With DFT-r2SCAN, we obtain for BiAuO2 (space group C2/m) a G of 17.3 GPa, an elastic modulus (E) of 47.2 GPa, a Poisson's ratio σ of 0.37, a density of 10 g/cm3, a bulk modulus of 55.4 GPa and a universal anisotropy of 5.7.
Calculations on C₁₃H₁₃Cl₂CuN₃OS (space group P1̄) with r²SCAN+rVV10 yield a valence band effective density of states N_v at room temperature of 7.7e+20 cm⁻³, a separation of the two highest valence bands in the VBM spin channel of 0.07 eV and an energy distance to the opposite-spin VBM of 0.01 eV.
Calculations on CeY₃N₄ (space group Cmmm) with DFT-r2SCAN yield a bulk resistivity times mean free path along the axis where the product is largest of 43.9 ×10⁻¹⁶ Ω m².
Calculations on C₂₀H₃₂MnN₆O₁₂ (space group P1̄) with r²SCAN+rVV10 yield a local magnetic moment on Mn of 4.22 μ_B.
With DFT-r2SCAN, we obtain for alpha-AgF2 (space group Pbca) an rms atomic displacement of silver per Cartesian direction at 298 K of 0.105 Å and an rms atomic displacement of fluorine per Cartesian direction at 298 K of 0.138 Å.
Calculations on Pd12GaSn3 (space group P4/mmm) with DFT-r2SCAN yield a bulk resistivity times mean free path along the axis where the product is largest of 18.6 ×10⁻¹⁶ Ω m².
With DFT-r2SCAN, we obtain for Ca₆CuZn₅ (space group Cmmm) a bare Drude plasma energy of 5.07 eV, a minimum principal-axis bare plasma energy ħω_p,min of 4.66 eV, a lowest plasmon excitation energy of 9.67 eV, a quasi-static Q_LSPR (−ε_1/ε_2) at 633 nm of 0.59, a solar absorptance of an opaque sample of 29 % and a daylight transmittance of a 10 nm film of 46 %.
As measured, TeO2 (P41212) has a formation enthalpy of -77.69 kcal/mol (298 K) and a cohesive energy of 3.57 eV per atom (heats of formation). Calculations on alpha-TeO₂ (space group P4₁2₁2) with the RPA on formation and cohesion (on r²SCAN's orbitals) yield a formation energy from exact exchange plus RPA correlation (EXX+RPA) of -1.09 eV/atom and a RPA cohesive energy of 3.46 eV/atom.
Calculations on BaLaAg2 (space group Pmn21) with DFT-r2SCAN yield a V/N of 32.0 Å³ per atom.
Calculations on BaTe3 (space group P-421m) with r²SCAN+rVV10 yield a density of 6.16 g/cm3, an energy relative to competing phases of -10 meV atom⁻¹ and an E_coh per atom of 3.52 eV/atom.
Experiment gives LuBO3 (R-3c) a volume of 11.31 Å³/atom (diffraction). With DFT-PBEsol, we obtain for calcite LuBO₃ (space group R3̄c) a V/N of 11.2 Å³ per atom.
With r²SCAN+rVV10, we obtain for Ba₂GaGeTe₅ (space group Cmc2₁) a number of electrons in occupied 5p states per Ba atom of 6.0, an occupied Ba 5p band center relative to the Fermi level of -12.96 eV, a number of electrons in occupied 4s states per Ga atom of 1.2, an occupied Ga 4s band center relative to the Fermi level of -6.66 eV, a number of electrons in occupied 4p states per Ga atom of 1.9 and a number of electrons in occupied 4s states per Ge atom of 1.8.